In the lab, V2B3 (Cmcm) shows a volume of 8.41 Å³/atom (diffraction). According to DFT (PBEsol), V2B3 [Cmcm] has an atomic volume of 8.1 Å3/atom.

At the MACE-MPA-0 (machine-learned potential) level, NaCuSe [Cmme, no. 67] (-1% (001) biaxial strain) (remark: doubtful: it relaxed to a cell whose proportions differ from the given one's by over 8%) shows an energy difference ΔE with respect to the unstrained lattice of 0.219 meV atom⁻¹ and an average in-plane stress (σxx + σyy)/2 (tensile > 0) of -0.141 GPa.

Experimentally, Ba2YCu3O7 (Pmmm) has a bulk modulus of 103 GPa (oxygen-deficient O7-δ, high-pressure X-ray diffraction). According to DFT (r2SCAN), YBCO (Ba2YCu3O7) has an incompressibility of 126 GPa.

According to r²SCAN+rVV10, amorphous Si88H12 at 2.258 g/cm³ (remark: a learned potential made the glass) has a p of 1.9 GPa.

At the DFT (r2SCAN) level, the (10-1) surface of Cu4Ga3AlSe8 [P1] (ending in Cu2GaAlSe4 over Cu2Ga2Se4, from the bulk band edges) shows an E_vac − E_CBM of 4.38 eV.

According to SevenNet-0+D3(BJ) (machine-learned potential), cesium tantalate (CsTaO₃) [Cmmm, no. 65] has a modulus of rigidity (Hill average) of 70.23 GPa, an isotropic Young's modulus in the Voigt–Reuss–Hill (VRH) scheme of 180.2 GPa, a νH of 0.283, a polycrystalline P-wave velocity of 5.377 km/s, a S-wave velocity of the polycrystalline material of 2.959 km/s and an elastic-constant Debye temperature TD of 398.3 K.

According to DFT (r2SCAN), SrNi3Zn6 [R3m] has a Bader volume averaged over Sr sites of 16.8 Å^3, a Bader volume averaged over Ni sites of 15.0 Å^3 and a Bader volume averaged over Zn sites of 15.2 Å^3.

At the DFT (r2SCAN) level, LaY2Ga6 [P6/mmm] shows an interband ε2 at 0.5 eV of 10, an interband ε2 at 0.75 eV of 9.3, an interband ε2 at 1 eV of 10, an interband ε2 at 1.25 eV of 14, an interband ε2 at 1.5 eV of 20 and an interband ε2 at 2 eV of 20.

According to r²SCAN with HSE06 band edges, a Te-site vacancy in CuAlTeS [Cc, no. 9] (Δμ at the growth limit of lowest defect ΔHf) has a formation energy at the VBM for charge state +2 of 1.21 eV, a formation energy at the VBM for charge state +1 of 2.43 eV, a formation energy at the VBM for charge state 0 of 2.52 eV and a formation energy at the VBM for charge state -1 of 3.75 eV.

According to r²SCAN+SOC, sodium yttrium oxide (NaYO₂) [R-3m, no. 166] has a VB spin splitting of 0.00 meV, a linear spin-splitting coefficient for holes of 0.00 eV Å, a conduction-band spin splitting of 0.00 meV and a k-linear conduction-band spin-splitting coefficient of 0.00 eV Å.

According to r²SCAN+rVV10, La₄SnBi₂ [I-42d, no. 122] has a La-site μ_spin magnitude (incl. SOC) of 0.19 μB and a total spin moment (SOC included) of 1.77 μB per formula unit.

According to DFT (r2SCAN), NbFe₂Pt₉ [P4/mmm, no. 123] has a shear modulus of 101 GPa, a modulus of elasticity in tension of 268 GPa, a lateral contraction ratio ν of 0.32, a mass density of 18.1 g cm⁻³, a bulk modulus of 253 GPa and an elastic anisotropy index Aᵁ of 0.35.

According to r²SCAN+rVV10, Ba₃PBr₂ [Fddd, no. 70] has a Bader volume averaged over Ba sites of 30.2 Å^3, a Bader volume averaged over P sites of 42.8 Å^3 and a Bader volume averaged over Br sites of 40.6 Å^3.

At the r²SCAN shifted to the HSE06 gap level, palladium(II) disulfate (PdS₂O₇) [P2₁/c, no. 14] shows a threshold energy for direct absorption of 1 per micrometer of 3.60 eV, a calculated excess of the optical onset over the energy gap of 0.03 eV, a threshold energy for direct absorption of 10 per micrometer of 3.65 eV, a linear absorption coefficient (direct transitions, 589 nm) of 0.00 per μm and a limiting efficiency of a 0.5-micrometre-thick solar cell based on the direct absorption spectrum of 0.9 %.

According to DFT (r2SCAN), ScFe₄B₄ [P4₂/n, no. 86] has a zz component of the B electric-field-gradient tensor in its principal axis system of 1.32 ×10²¹ V/m², a quadrupole asymmetry parameter for boron of 0.10, an absolute value of eQV_zz/h at the boron nucleus of 1.29 MHz and a frequency of the uppermost B NQR line of 0.649 MHz.

According to r²SCAN+D3(BJ)-ATM, Zr4AlB7 [P-6m2] has an electronic DOS in a window of about ±0.4 eV centered on the Fermi energy of 0.110 states/eV per atom.

According to DFT (r2SCAN), Sn₃(AsO₄)F₃ [R3, no. 146] (remark: has imaginary modes) has a lowest phonon frequency ω_min (imaginary shown as negative) of -16 cm^-1, a maximum phonon frequency of 874 cm^-1 and a highest long-wavelength LO phonon frequency ωLO of 874 cm^-1.

According to PET-OMAD-S (machine-learned potential), Zr₂HfIn₃ [P4/mmm, no. 123] has a C44 of 81.36 GPa, a νH of 0.294, a polycrystalline P-wave velocity of 4.175 km/s, a S-wave velocity of the polycrystalline material of 2.253 km/s and an elastic-constant Debye temperature TD of 271.2 K.

At the DFT (r2SCAN) level, Na₂GeS₃ [P2₁/c, no. 14] shows a heat capacity per unit mass at constant volume and 298 K of 0.636 J g⁻¹ K⁻¹.

At the DFT (r2SCAN) level, P₂WO₈ [P-3m1, no. 164] (remark: doubtful) shows a hole effective mass mh* harmonically averaged over directions of 6.113 m0.

At the HSE06+SOC level, BiIrTe [P2₁3, no. 198] shows an intrinsic electrical conductivity divided by the relaxation time at 600 K of 0.0035 ×10¹⁸ per Ω m s and an intrinsic electrical conductivity divided by the relaxation time at 900 K of 0.10 ×10¹⁸ per Ω m s.

According to DFT (r2SCAN), CaMg₃Ta₂N₆ [C2/m, no. 12] has a mass density of 6.86 g cm⁻³.

According to DFT-LDA, ScIrNiIn [F-43m, no. 216] has an atomic volume of 15.4 Å3/atom.

According to r²SCAN+SOC, HfV₂F₈ [C2/m, no. 12] has a magneto-crystalline anisotropy energy density K_MCA of 0.031 MJ/m³ and a MCA energy of 0.014 meV per magnetic atom.